Calculated properties

crystal	space group	system	method	remark	result	experiment
layered lithium niobite	-	(0001) plane strained biaxially by +1.5%	PET-MAD-S 1.6 (machine-learned potential)	-	E_strain 5.932 meV per atom; average in-plane stress (σ_xx + σ_yy)/2 (tensile > 0) 6.494 GPa	-
gold tantalum telluride (Au3TaTe4)	P-43m, cubic	-	DFT-r2SCAN	-	E_f -0.25 eV per atom	-
OsP2 (osmium diphosphide)	Pnnm, orthorhombic	temperature: 300	Boltzmann equation in PET-MAD, on a structure that the potential relaxed and DFT didn't	-	coherence (tunnelling) conductivity normalised to total κ_L at 300 K (BTE, MLIP force constants) 0.0 %; four-phonon scattering fraction for heat-carrying phonons at 300 K (BTE, MLIP) 2 %; phonon mean free path at 50% cumulative lattice thermal conductivity at 300 K (BTE, machine-learning potential) 174.7 nm	-
Ba2KNPo	Cmcm, orthorhombic	-	DFT-r2SCAN	-	theoretical density 5.17 g/cm³; crystal binding energy relative to isolated atoms 3.39 eV per atom	-
MgCu2	P6/mmm	on the lattice of LaCu2	DFT-PBEsol	-	direction-averaged ρλ 9.548 10⁻¹⁶ Ω m²; product of resistivity and electron mean free path in the ab plane 8.352 10⁻¹⁶ Ω m²; c-axis resistivity–mean free path product 13.38 10⁻¹⁶ Ω m²; ν (Hill average) 0.247; polycrystalline longitudinal sound velocity 2.411 km/s; polycrystalline transverse sound velocity 1.397 km/s	-
scheelite-type lutetium vanadate	I41/a, tetragonal	-	DFT-PBEsol	without LO-TO splitting	highest phonon wavenumber at q = 0 (without LO–TO splitting) 827 cm-1	highest zone-centre phonon 830 cm⁻¹ (Raman)
LiNi6Si4	P-6m2	-	DFT-r2SCAN	-	ρ(300 K) for 8 nm × 8 nm wire from r2SCAN 33.1 μΩ-cm	-
Hf2N2S	P-3m1, trigonal	-	DFT-r2SCAN	-	calculated minimum vertical gap between the valence and conduction bands 2.33 eV	-
yttrium aluminum silicide (YAl2Si2)	P-3m1, trigonal	-	DFT-r2SCAN	-	bulk resistivity at room temperature 15.2 μΩ-cm	-
lithium bismuth chloride (LiBiCl4)	-	2D sheet, +0.75% in-plane biaxial strain	DFT-PBE	-	calculated direct band gap 3.091 eV	-
barium lead titanium oxide (BaPbTi2O6)	P4mm, tetragonal	-	DFT-r2SCAN	-	mean atomic volume 13.0 Å3/atom	-
ordered Hg0.5Cd0.5TiO3	Pmn21, orthorhombic	-	DFT-HSE06	-	calculated minimum vertical gap between the valence and conduction bands 3.11 eV	-
Sc2AlN3	I4/mmm	+1.5% uniaxial strain along [001]	PET-OMAD-S (machine-learned potential)	-	E_strain 2.242 meV per atom; uniaxial stress σ (positive in tension) 4.577 GPa	-
IrMo2Te4I3	P312	-	r2SCAN+D4	-	theoretical density 7.05 g/cm³; decomposition energy ΔE_d (compound minus competing phases) 115 meV per atom	-
Hf2Si	I4/mcm	-	DFT-PBEsol	-	theoretical density 11.74 g/cm³; mean NN distance 2.705 Å; unit cell dimension a 6.509 Å; length of lattice vector c 5.140 Å; Si-site bond length averaged over the 10 nearest neighbours 2.732 Å	density 11.685 g/cm³ (X-ray), a = 6.48, c = 5.21 Å (tetragonal)
YScCo4Si2B2	P4/mmm	-	DFT-r2SCAN	-	mean atomic volume 12.6 Å3/atom	-
NbO6Rb2Sb	Fm-3m, cubic	-	DFT-r2SCAN	-	magnetic moment 0.00 μB/atom	-
WO2 (tungsten(IV) oxide)	P42/mnm, tetragonal	at the lattice parameters of SnO2	DFT-PBEsol	-	mean density of states in a window of roughly ±0.2 eV centred on E_F 0.830 states/eV per atom	-
Ge_(1−x)Si_x (x = 50%) doped with 10^19.6 cm⁻³ Ga and grown at 900 °C	-	-	VASP (PBEsol with hybrid band edges)	in holes, at the solubility limit	log₁₀(doping limit/cm⁻³) 20.23	-
intermetallic Sr3Ca3IrPt2	P-6, hexagonal	-	DFT-r2SCAN	-	theoretical density 6.48 g/cm³; decomposition energy ΔE_d (compound minus competing phases) 40 meV per atom; crystal binding energy relative to isolated atoms 3.94 eV per atom; total DOS at the Fermi energy 0.34 per eV per atom	-
cadmium lead sulfide (Cd2PbS3)	I-4m2, tetragonal	-	PBEsol+D3	-	lowest zone-centre optic mode frequency (negative when imaginary) 12.72 cm-1	-
3C-gallium monophosphide	-	-	DFT-r2SCAN	-	m_e* 0.32 m₀	electron mass 0.25 m_e (n-type, cyclotron mass, B along [100], pulsed-field cyclotron resonance)
LiSiC2	P-3m1	gap: HSE06, wavelength: 589, thickness: 500	r2SCAN with independent particles and HSE06's gap, at 589 nm	-	real part of the refractive index at 589 nm (provided the direct gap exceeds the photon energy) 2.51; birefringence Δn at 589 nm for a photon energy below the direct gap 0.136	-
LaRu2GaGe	I4mm	-	DFT-PBEsol	-	mean atomic volume 18.3 Å3/atom	-
intermetallic LuPaRh2	P21/c, monoclinic	temperature: 1200	PET-MAD, by classical dynamics at 300 K	-	linear thermal expansion coefficient at 300 K from molecular dynamics with a universal interatomic potential 11.0 ppm/°C	-
thulium silver telluride (TmAgTe2)	I41/amd, tetragonal	-	DFT-HSE06	4f levels left out	calculated E_g 0.80 eV	-
BaSi (barium monosilicide)	Cmcm, orthorhombic	-	DFT-r2SCAN	doubtful	mean carrier speed at the Fermi energy 2.771 10⁵ m/s	-
Mg2GeO4 (magnesium orthogermanate)	Fd-3m, cubic	(001) plane strained biaxially by +2.25%	DFT (LDA)	-	m_e* 0.32 m₀	-
trigonal strontium digermanide	-	-	DFT-r2SCAN	-	theoretical density 5.08 g/cm³; decomposition energy ΔE_d (compound minus competing phases) -47 meV per atom; total DOS at the Fermi energy 0.09 per eV per atom	-
NaOH·H2O	Cc, monoclinic	-	DFT-PBEsol	-	E_f -1.27 eV per atom	NaOH(H2O) (Pbca): formation enthalpy -732.7 kJ/mol (298 K)
BaLaCuS3	Cmcm	-	DFT-r2SCAN	-	mean atomic volume 25.3 Å3/atom	-
As2K4O7	P1, triclinic	-	DFT-PBE	-	calculated minimum vertical gap between the valence and conduction bands 3.43 eV	-